Simulation summary

Td-tungsten ditelluride | r²SCAN+rVV10 | mean phonon frequency 138 cm-1 | Debye temperature of the mean phonon frequency 264 K | widest phonon gap 0 cm-1 | zero point energy 25.6 meV/atom | isochoric specific heat at 298 K 0.164 J/(g K); vs experiment: Debye temperature = 134 K (from the heat capacity)
Ga2 Hf1 (space group I4_1/amd) | r2SCAN | mean phonon frequency (Hf) 122 cm-1 | mean phonon frequency (Ga) 156 cm-1
Ag1 Cr4 Cu1 Se8 (space group F-43m) | r2SCAN | mean phonon frequency (Ag) 108 cm-1 | mean phonon frequency (Cu) 131 cm-1 | mean phonon frequency (Cr) 203 cm-1 | mean phonon frequency (Se) 154 cm-1
brannerite-type magnesium metavanadate (space group C2/m) | r2SCAN | mean phonon frequency (Mg) 263 cm-1 | mean phonon frequency (V) 385 cm-1 | mean phonon frequency (O) 452 cm-1